Computed values

r²SCAN+U predicts that FeNbO₄ (iron(III) niobate) (C2/m, No. 12) has a volume of 13 Å³/atom. When it is measured, the volume is 12.11 Å³/atom (diffraction).
EAM (force field) gives L11 PtCu (at 15 GPa) a volume of 12 Å³/atom.
r²SCAN+rVV10 gives Sr₈H₈I₅Br₃ (Pm, No. 6) a volume of 24 Å³/atom.
PBE+D3(BJ) gives blue gold (AuIn₂) (-1% uniaxial strain along [001]) a volume of 24 Å³/atom. In the lab, unstrained AuIn2 (Fm-3m) shows a volume of 22.91 Å³/atom (diffraction).